Crystal	Space group	Case	experiment	Theory	Remark	Result
Al2MgO4 glass	-	fluorine in an interstitial position	-	HSE	this method failed its lab check; a learned potential made the glass	σ of ε(0/-1) − E_VBM over sites 0.24 eV
Li3Sc5O8	P-4m2	(100) surface	-	r²SCAN	-	surface energy γ 1.08 J/m^2
tetragonal aluminum niobate	I4_1md, No. 109	-	-	AM05	-	lowest zone-centre optic mode frequency (negative when imaginary) 40.32 cm⁻¹
orthorhombic TiPt2Ga2	Pmmn, No. 59	-	-	r²SCAN	-	σ_abs/V for a small spherical nanoparticle in water at λ = 400–700 nm 12 μm²/μm³; σ_abs/V for a small spherical nanoparticle in water at λ = 700–1350 nm 5.4 μm²/μm³
KAgGaF6	C2	-	-	r²SCAN	-	on-site magnetic moment m_Ag 0.59 μB
tetragonal ScAgS2	P-42_1m, No. 113	-	-	TM	-	V/N 18.9 Å^3/atom
tetragonal BaCa4Cu2N4	P4/ncc, No. 130	(110) surface, outermost layer half a plane of Ba, subsurface CuN2, from the bulk band edges	-	r²SCAN	-	surface electron affinity 1.63 eV
HfLi2Ag2Hg	Cm	-	-	HISS	-	N(E) within ~0.4 eV of E_F 0.329 states/eV per atom
orthorhombic In4AlPAs4	Imm2, No. 44	at 3 GPa	-	r²SCAN	-	lowest zone-centre optic mode frequency (negative when imaginary) 44.50 cm⁻¹
monoclinic TlSbF4	C2, No. 5	-2% biaxial strain in the (001) plane	unstrained TlSbF4 (P21/c): volume 18.04 Å³/atom (diffraction)	HSE	-	V/N 21.3 Å^3/atom
hexagonal CuCo7	P-6m2, No. 187	-	-	BEEF-vdW	doubtful: it includes the strain energy of another functional's geometry	formation energy per atom 0.06 eV/atom
spinel CoRh2S4	-	-	-	r²SCAN	-	specific heat capacity at 300 K 0.391 J/g·K
Li3Pd3Al2	R3m	-	-	r²SCAN	-	bare intraband plasma frequency ħω_p 6.32 eV; minimum unscreened plasma energy over polarizations 5.72 eV; lowest plasmon frequency 11.78 eV; Q_LSP (−ε′/ε″) at 633 nm 2.0; absorptance averaged over the solar spectrum in the opaque limit 23 %; fraction of daylight transmitted by a 10-nm-thick film 43 %
BeAu2F4	I-42m	-	-	HSE	-	calculated bandgap 0.87 eV
orthorhombic CuHg2AlTe4	Pmn2_1, No. 31	-	-	Boltzmann equation in r²SCAN+rVV10	-	relative coherence contribution to the lattice thermal conductivity at 300 K (BTE, r2SCAN) 7.97 %; κ_ph anisotropy ratio (max/min, 300 K, r2SCAN-BTE) 1.61; lowest principal lattice thermal conductivity at 300 K from the phonon Boltzmann equation with r2SCAN force constants 0.83 W/(m·K); mean relative phonon linewidth at 300 K (BTE, r2SCAN) 4.56 %; BTE-calculated mean phonon thermal conductivity κ_ph at 300 K using the r²SCAN functional 1.06 W/(m·K)
tetragonal CaSc2Au2	P4/mbm, No. 127	-	-	r²SCAN	-	σ_abs/V for a small spherical nanoparticle in water at λ = 400–700 nm 32 μm²/μm³; σ_abs/V for a small spherical nanoparticle in water at λ = 700–1350 nm 5.6 μm²/μm³
(C6H10N2)Cl2	P-1	-	-	r²SCAN + spin-orbit coupling	-	valence-band spin splitting 0.00 meV; spin-splitting parameter α of the valence band 0.00 eV Å; CB spin splitting 0.00 meV; spin-splitting parameter α of the conduction band 0.00 eV Å
hexagonal tantalum carbide	P6_3/mmc, No. 194	(10-11) surface	TaC (phase not stated): mean surface energy 1.29 J/m² (1373 K)	r²SCAN	-	surface energy γ 2.48 J/m^2
hexagonal Sc6RuIn2	P-62m, No. 189	-	-	r²SCAN	-	λ at the reflectance dip 520 nm; dip reflectance 40 %
AgSn2Bi3	R-3m	-	-	r²SCAN+rVV10	-	density 8.34 g/cc; signed distance to the hull of all other phases (positive above) 47 meV per atom; crystal binding energy relative to isolated atoms 2.91 eV/atom; DOS at E_F 0.16 per eV per atom
InAl2P2As	I-4m2	-	-	GGA-PBEsol	-	aggregate shear-wave velocity V_S 3.231 km/s; Debye characteristic temperature from elastic data 377.9 K
orthorhombic ZrAuInSn	Pmmm, No. 47	neutral vacant zirconium site, 32-atom cell	-	HSE	-	N(E) within ~0.4 eV of E_F 0.335 states/eV per atom
monoclinic HgAuSe	C2/m, No. 12	-	-	r²SCAN+rVV10	-	exfoliation energy without layer relaxation 36.0 meV/Å²; interlayer distance in the bulk crystal 2.46 Å; shortest interlayer contact 3.19 Å
orthorhombic LaPt5Si3	Cmcm, No. 63	-	-	r²SCAN	-	V/N 17.3 Å^3/atom